compound; space group; measured; theory; volume [Å³/atom]
RbS₂Sb; C2/c; RbS2Sb (P1): volume = 29.52 Å³/atom (diffraction); r2SCAN; 33.1
LaMo₂Ru₂Si₂; Cmmm; -; r2SCAN; 17.4
TlGaCl4; I41/a; -; optB86b-vdW; 29.1
BaCaSi; Pnma; -; r²SCAN+rVV10; 32.6
sodium pertechnetate; Fd-3m; -; r2SCAN; 16.5
Ga₅Na₃S₆; C2/m; -; r2SCAN; 21.6
HfPdGe; P-62m; -; r2SCAN; 16.9
half-Heusler TiIrSb; F-43m; -; PET-OMAD-S (machine-learned potential); 19.1
NTaW; P3m1; -; r2SCAN; 12.8
CHf₄N₃; Pm-3m; -; r2SCAN; 11.8
hexagonal lithium peroxide; P6₃/mmc; volume = 8.47 Å³/atom (diffraction); PET-OMat-S (machine-learned potential); 8.3
BaGe₂Mg₃; P4/nmm; -; r2SCAN; 25.1
CuLi₅O₂S; P4/mmm; -; r2SCAN; 12.4
Ag3Sn; Pm-3m; Ag3Sn (Pmmn): volume = 18.49 Å³/atom (diffraction); LDA; 17.5
BaCu₆O₈; Fm-3m; -; r2SCAN; 14.0
MgPbSe2; P4/mmm; -; SCAN; 25.4
In₂Sn; Fm-3m; -; MS2; 29.9
H₂RuZn; R-3m; -; r2SCAN; 8.3
K₆LaSb₃; Cmc2₁; -; r²SCAN+rVV10; 38.6
AsO₆ScTi; Pna2₁; -; r2SCAN; 12.2
BaCu2S2; I4/mmm; BaCu2S2 (Pnma): volume = 19.51 Å³/atom (diffraction); CHGNet 0.3.0 (machine-learned potential); 19.4
TaVH4; R-3m; -; r2SCAN; 7.2
Re₂ScTaV₂; Imm2; -; PBEsol; 15.7
In₂PdS₄; I4/m; -; r2SCAN; 23.6